DFT results

Compound; Space group; System; Theory; Remark; Result; observed
BaSrAuSb; P4/nmm, No. 129; (1 0 1) surface plane; r2SCAN; -; surface energy 0.46 J/m²; -
Y2NiZn3; Pmm2; -; r2SCAN; -; resistivity times mean free path along worst axis 14.8 ×10⁻¹⁶ Ω m²; -
Tl2Ag2PuSe4; C2/m, No. 12; -; r2SCAN+rVV10; -; "elastic constant (C44) 15.4 GPa; elastic constant (C55) 16.2 GPa; elastic constant (C66) 16.2 GPa; elastic constant (C15) 0.3 GPa; elastic constant (C25) 2.4 GPa; elastic constant (C35) -0.1 GPa"; -
La2Si3; Cmcm, No. 63; -; r2SCAN; -; "shear modulus 45.6 GPa; Young's modulus 115 GPa; Poisson ratio 0.26; density 5.17 g/cm³; hydrostatic bulk modulus 78.8 GPa; universal anisotropy index 0.49"; -
C10H12MnN2O6; C2/c, No. 15; -; r2SCAN+rVV10; -; "bulk over shear modulus 2.17; longitudinal sound speed 4.52 km/s; transverse sound speed 2.42 km/s; mean sound speed 2.70 km/s; Debye temperature 398 K; minimum lattice thermal conductivity 1.3 W/(m K)"; -
CoNiAs2; P-3m1, No. 164; -; r2SCAN; -; bulk modulus 152 GPa; -
CaYSc2Se4; P2/m, No. 10; -; r2SCAN; -; bulk modulus 77 GPa; -
Au8Cd3; C2/m, No. 12; with the lattice vectors of Au8Ag3; r2SCAN; -; bulk modulus 158 GPa; -
Li2PdO2; Immm; -; HSE06; -; volume 10.3 Å³ per atom; volume = 10.41 Å³/atom (diffraction)
NbNiRhZn; I-4m2; -; r2SCAN; -; "permittivity at 633 nm (ε1) 8.7; permittivity at 633 nm (ε2) 29"; -
Cs3Au2Br; P4/mmm, No. 123; -; r2SCAN; -; "electron mass (in the ab plane) 0.33 m_e; electron mass (along c) 2.6 m_e"; -
antifluorite Mg2Ge; Fm-3m; Mo substituting for Mg, 1 in 32; DD-r2SCANH; doubtful: the k-mesh, or the interpolation on it, may be too coarse; "calculated widest gap near the Fermi level 0.210 eV; calculated gap between filled and empty levels 0.210 eV; largest spin moment on one atom 1.958 μB"; undoped Mg2Ge (Fm-3m): band gap = 0.53 eV (300 K, indirect)